Simulation summary

Calculations on TlInS₂ (Fd3̄m, #227) with r2SCAN, of the electrons alone, at long wavelengths yield an optical anisotropy Δn of 0.000 and an index of refraction of 3.341. In experiments on TlInS2 (C2/c), the refractive index is 2.56 (in the basal plane, 300 K, Wemple-DiDomenico fit to the index from reflection and transmission).